Calculations on NaGeClF2 [P2_1/m] with an optimally tuned hybrid with spin-orbit coupling yield a calculated Eg of 5.71 eV.
With PBE, we obtain for ordered Mg0.5Hg0.5S [P-4m2] (+2% (001) biaxial strain, out-of-plane dimension fixed) a calculated Eg of 0.99 eV.
With HSE06+D3, we obtain for Na9H4F5 [Immm] a calculated Eg of 5.70 eV.
With HSE06, we obtain for Na8HfMo6O24 (sodium hafnium molybdenum oxide) [P2_1/c] a calculated Eg of 5.56 eV.
With HSE06, we obtain for Ba4PtS3 [P4/mmm] a calculated Eg of 1.72 eV.
Calculations on HfScN2 (hafnium scandium nitride) [P4/mmm] (1/1 superlattice) with r2SCAN yield a calculated Eg of 0.00 eV.
Calculations on CaTiH3 (calcium titanium hydride) [Pm-3m] with PBE yield a calculated Eg of 0.48 eV.
Calculations on Na2Se3 [Cmc21] with GW (G₀W₀@PBE) yield a calculated Eg of 1.31 eV.
Calculations on NiInAsO6 [P312] with HSE06 yield a calculated Eg of 2.97 eV.
With PBE, we obtain for LaI2 (lanthanum diiodide) [I4/mmm] a calculated Eg of 0.00 eV. Measurements on it find a band gap of 0 eV (metallic, no gap).
With r²SCANh, we obtain for Sr4Lu6O13 [P21/m] a calculated Eg of 4.17 eV.
Calculations on Tl2Pd3S4 (thallium palladium sulfide) [Fmmm] with HSE06 yield a calculated Eg of 1.32 eV.
With PBE, we obtain for KPtTl [P63/mmc] a calculated Eg of 0.00 eV.
Calculations on trigonal zirconium molybdate [P-3m1] with HSE06 yield a calculated Eg of 4.70 eV.
Calculations on PrMgAu2 intermetallic [P6_3/mmc] with r2SCAN (remark: 4f levels left out) yield a calculated Eg of 0.00 eV.
Calculations on ScNi2Si2 (scandium nickel silicide) [I4/mmm] with LDA yield a calculated Eg of 0.00 eV.
Calculations on Ba2YBiO6 (barium yttrium bismuth oxide) [R-3] with DD-r²SCANH with spin-orbit coupling yield a calculated Eg of 4.74 eV.
Calculations on BeZrF6 (beryllium zirconium fluoride) [Fm-3m] with HSE06 yield a calculated Eg of 8.74 eV.
With AM05, we obtain for Pt2Ga3 intermetallic [P-3m1] a calculated Eg of 0.00 eV.
With r2SCAN, we obtain for SnPbCSi [Pmm2] (3/3 superlattice) a calculated Eg of 0.00 eV.
With PBE+D3(BJ), we obtain for a 2D form of MoReSe4 (molybdenum rhenium selenide) [Cm] (N = 3 layers) a calculated Eg of 0.00 eV.
With LDA, we obtain for ordered W0.6Mo0.4 [C2/m] a calculated Eg of 0.00 eV.
Calculations on NbWS4 (niobium tungsten sulfide) [P-6m2] (-0.8% (0001) biaxial strain) with vdW-DF-C09 yield a calculated Eg of 0.00 eV.
With revPBE+D3(BJ), we obtain for a (11-20)-oriented surface of NaBiS2 (sodium bismuth sulfide) [R-3m] (film 8.0 angstroms in thickness) a calculated Eg of 1.88 eV. Experimentally, NaBiS2 (alloy, Fm-3m) has a band gap of 1.4 eV (nanostructure, optical absorption).
With HSE06, we obtain for CsV2SbO8 [P2_1/c] a calculated Eg of 4.45 eV.
With LDA, we obtain for Ac2ZnGe [Fm-3m] (on the lattice of Ac2ZnSn) a calculated Eg of 0.00 eV.
With HSE06+D3, we obtain for Li2ThN2 [P-3m1] a calculated Eg of 3.22 eV.
Calculations on BaS2 (barium disulfide) [C2/c] with HSE06 yield a calculated Eg of 2.72 eV. Experiment gives BaS2 (C2/c) a band gap of 2.7 eV (film, 295 K, optical transmission).
With HSE06, we obtain for BaHgO2 (barium mercury oxide) [P6_3/mmc] a calculated Eg of 3.86 eV.
With PBE0@PBE, we obtain for AlBN2 [R3m] (+0.5% [0001] uniaxial strain) a calculated Eg of 5.07 eV.
With r²SCAN+rVV10, we obtain for Ca2P2Se6 [P2_1/c] a calculated Eg of 2.55 eV.
Calculations on Tl2TeCl6 [Fm-3m] with r²SCAN+rVV10 yield a calculated Eg of 2.59 eV.